Simulation summary

Formula; Space group; Case; Theory; Remark; Result; lab value
Hg3N2; R-3m; -; r2SCAN+D4; -; energy of formation 0.81 eV/atom; Hg3N2 (phase not stated): formation enthalpy 16 kJ/mol, or 0.033 eV/atom (298 K)
TiB; Pnma; -; GGA-PBE; -; net moment 0.00 μB/atom; -
DyRh2Sn; I4/mmm, No. 139; -; r²SCAN; -; volume 17.9 Å³/atom; -
InGaSSe; R3m; sheet, 1 layer; PBE+D3(BJ); -; cleavage energy 0.30 J/m2; -
TlFeS2; I-42d, No. 122; -; r²SCAN; -; "largest atomic moment 3.34 μB; magnetisation 0.00 T; lead of parallel spins over the best other order -554.1 meV per magnetic atom"; TlFeS2 (C2/m): ordered moment 1.85 μB (for Fe, moment perpendicular to chain)
Co6Cu; R-3m, No. 166; biaxial ε∥ = +2%, (0001) plane; MEAM (force field); -; "energy relative to the unstrained cell 9.153 meV/atom; mean in-plane stress, positive in tension 6.277 GPa"; -
SrRu2B2; Fddd, No. 70; -; GGA-PBE; -; energy of formation -0.28 eV/atom; -
Ca2AsBr; R-3m, No. 166; -; r2SCAN+rVV10; -; "density 3.51 g/cm³; energy above competing phases 10 meV/atom; cohesive energy 4.05 eV/atom"; -
Mo3C2; Immm; -; r2SCAN+rVV10; -; net moment 0.00 μB/atom; -
ordered LuW0.5Mo0.5N3; Pc, No. 7; -; r2SCAN+rVV10; -; static permittivity 46.0; -
PbGeTeO6; P312, No. 149; -; r²SCAN; -; electronic permittivity by r2SCAN 4.07; -
matlockite-type bismuthyl iodide; -; -; r2SCAN+rVV10; -; "hole mass in the heaviest direction 8.50 mₑ; holes' distance to the next band at their edge 0.17 eV; electrons' least distance to the next band, among the states near their edge 0.63 eV; holes' least distance to the next band, among the states near their edge 0.00 eV; mean hole mass within the layers 0.51 mₑ"; -
KSrCo2O4; I-4, No. 82; -; r2SCAN+U; -; "lowest optical vibration at Γ in either order 99 cm⁻¹; spin-phonon shift at Γ 19 cm⁻¹"; -
RbLiSe; P4/nmm, No. 129; -; HSE06; -; calculated band gap 3.38 eV; -
Nd2MgPtO6; P21/c, No. 14; -; r²SCAN; 4f levels left out; calculated least direct gap 2.60 eV; -
Cs3SbTe4; P1; -; r2SCAN+rVV10; -; calculated band gap 1.33 eV; -
Al2CrSe4; C2/m; -; r²SCAN; -; "density 4.15 g/cm³; energy above competing phases 40 meV/atom; cohesive energy 3.87 eV/atom"; -
α-molybdenum(IV) telluride; -; 2D sheet, 1L nanosheet; r2SCAN+rVV10; -; hole mass (harmonic mean over directions) 0.628 m_e; -
ordered AlSe0.5S0.5; R3m, No. 160; in the unit cell of Ga2SeS; LDA; -; calculated band gap 0.87 eV; -
zinc-blende Sn0.5Ge0.5; -; biaxial ε∥ = +1.5%, (001) plane; SCAN; -; density of states within about 0.2 eV of the Fermi level 0.042 states/eV per atom; -
NbBrCl3; C2/m, No. 12; -; r2SCAN+rVV10; -; volume 25.5 Å³/atom; -
rock-salt magnesium selenide; -; -; LDA; -; "mean electronic relative permittivity 6.739; long-wavelength refractive index (mean over directions) 2.596; birefringence (extraordinary less ordinary index) 0.000"; electronic permittivity 5.9 (rock salt), refractive index 2.48 (halite type, at 589 nm)
W2MoC3; P-6m2, No. 187; -; GGA-PBEsol; -; bulk modulus 397 GPa; -
LiSr2CuN2; C2/m, No. 12; temperature: 300, bands: hse06, carriers: holes, doping: 19; r2SCAN's bands fitted to HSE06's (with spin-orbit coupling); -; band gap of the bands used, in HSE06 with spin-orbit coupling 1.39 eV; -
SnGe3O8; C2; -; HSE06@PBE; -; calculated band gap 4.61 eV; -
Sr2CoO3F; I4mm, No. 107; -; r2SCAN+rVV10; -; "largest atomic moment 2.55 μB; magnetisation 0.00 T; lead of parallel spins over the best other order -125 meV per magnetic atom"; Sr2CoO3F (alloy, I4/mmm): ordered moment 3.18 μB (for Co, 3 K, neutron powder diffraction)
hexagonal Pd2Ge; P-62m, No. 189; -; GGA-PBE; -; bulk modulus 153 GPa; -
Co2NiSi6(100); I4/mmm, No. 139; 3.8-Å-thick slab; LDA; doubtful: it includes the strain energy of another functional's geometry; surface energy 1.94 J/m2; -
Cs2Zn(N3)4; Pca21, No. 29; -; r²SCAN; -; "density 3.01 g/cm³; energy above competing phases 166 meV/atom; cohesive energy 3.97 eV/atom"; -
Pt2TiSn(111); Fm-3m, No. 225; -; r2SCAN+rVV10; -; surface energy 1.21 J/m2; -
PtCuAl3; P3m1, No. 156; -; PET-OMat-S (machine-learned potential); -; lowest optical phonon at the zone centre (negative if imaginary) 109.1 cm⁻¹; -
CuGaO2 (copper(I) gallium oxide); R-3m, No. 166; temperature: 300; Boltzmann equation in PET-MAD, on a structure that the potential relaxed and DFT didn't; -; "mean lattice thermal conductivity at 300 K by the Boltzmann equation in a learned potential 26.15 W/(m K); lattice thermal conductivity in its best direction at 300 K by the Boltzmann equation in a learned potential 41.52 W/(m K); lattice thermal conductivity in its worst direction at 300 K by the Boltzmann equation in a learned potential 18.46 W/(m K); ratio of the best direction's lattice thermal conductivity to the worst's at 300 K by the Boltzmann equation in a learned potential 2.25; mean lattice thermal conductivity with one isotope of each element at 300 K by the Boltzmann equation in a learned potential 26.71 W/(m K); mean width of the phonons, as a share of their frequency, at 300 K by the Boltzmann equation in a learned potential 2.1 %"; -